BaPd2Ga2 (space group I4/mmm) was studied in r²SCAN, where its volume equals 22 A^3/atom. Within HSE, CuCd2GaTe3S (space group Cm) is found to have a volume of 29 A^3/atom. Within r²SCAN, PdZn (space group C2/m) is found to have a volume of 14 A^3/atom. As measured, PdZn (P4/mmm) has a volume of 14.06 Å³/atom (diffraction). Within PET-MAD-S 1.6 (machine-learned potential), Cu4Sn (space group I4/m) (ε_biax = -0.8% in the (001) plane) is found to have a volume of 14 A^3/atom. BaPd4O8 (space group R-3m) was studied in r²SCAN, where its volume equals 16 A^3/atom.